{"formula": "Cu₃La₄O₄Se₄", "sg": "I4̄2m, #121", "xc": "r²SCAN", "reflectance (450 nm) [%]": 23, "reflectance (550 nm) [%]": 19, "reflectance (633 nm) [%]": 20, "reflectance (650 nm) [%]": 21}
{"formula": "C₃H₅N₃O₅Sr", "sg": "Ima2, #46", "xc": "r2SCAN+rVV10", "electron mass (along c) [m_e]": 3.0, "electron mass (along b) [m_e]": 49}
{"formula": "Cu₃Ca₂O₄Br₂", "sg": "I4/mmm, #139", "xc": "HSE06", "calculated band gap [eV]": 2.79}
{"formula": "PuCu₂Br₆", "sg": "P2₁/c, #14", "xc": "r2SCAN+rVV10", "electron density of states mass [m_e]": 5.5, "effective density of conduction states at 300 K [per cm³]": 3.3e+20, "distance to the next conduction band of its spin [eV]": 0.00, "distance to the conduction bottom of the other spin [eV]": 1.54, "hole mass [m_e]": 11, "hole density of states mass [m_e]": 8.1}
{"formula": "ErMnO3", "sg": "Pnma", "expt.": "ErMnO3 (P63cm): volume = 12.32 Å³/atom (293 K, diffraction)", "xc": "HSE06", "volume [Å³ per atom]": 11.1}
{"formula": "Ga₀.₃₁₂₅In₀.₆₈₇₅As/Ga₀.₅In₀.₅As (substrate: InP(001))", "xc": "HSE06 + spin-orbit coupling", "electron barrier from the first layer into the second [eV]": 0.124, "hole barrier from the first layer into the second [eV]": 0.0506, "calculated first layer's gap [eV]": 0.477, "calculated second layer's gap [eV]": 0.652}
{"formula": "MgSrSi", "sg": "Pnma, #62", "case": "thulium dopant on a strontium site, under the most favorable growth conditions for the defect", "xc": "r2SCAN with HSE06 band edges", "formation energy with Fermi level in mid gap [eV]": 0.68}
{"formula": "La2NiRuO6", "sg": "P21/c", "xc": "r2SCAN+U", "elastic constant (C11) [GPa]": 267, "elastic constant (C12) [GPa]": 145, "elastic constant (C13) [GPa]": 139, "elastic constant (C22) [GPa]": 185, "elastic constant (C23) [GPa]": 134, "elastic constant (C33) [GPa]": 249}
{"formula": "β-Al₁.₂₅In₀.₂₅Ga₀.₅O₃/β-Al₀.₇₅In₀.₅Ga₀.₇₅O₃ (substrate: β-Ga₂O₃(010))", "xc": "a dielectric-dependent hybrid + spin-orbit coupling", "electron barrier from the first layer into the second [eV]": -0.789, "calculated first layer's gap [eV]": 5.919, "calculated second layer's gap [eV]": 4.960}
{"formula": "Fddd TiSi2(111) on I41/a HfGeO4(103)", "xc": "r2SCAN+rVV10", "remark": "this method failed a lab check: work of separation", "work of separation [J/m²]": 2.35}
{"formula": "PtCuAl4", "sg": "C2/m", "case": "(100) surface, 20.2 Å film", "xc": "HSEsol", "work function [eV]": 4.23}
{"formula": "Hf2Sb", "sg": "C2/m", "xc": "r²SCAN", "density [g/cm³]": 11.82, "energy above competing phases [meV/atom]": 49, "cohesive energy [eV/atom]": 5.56, "states at Fermi level [per eV per atom]": 0.47}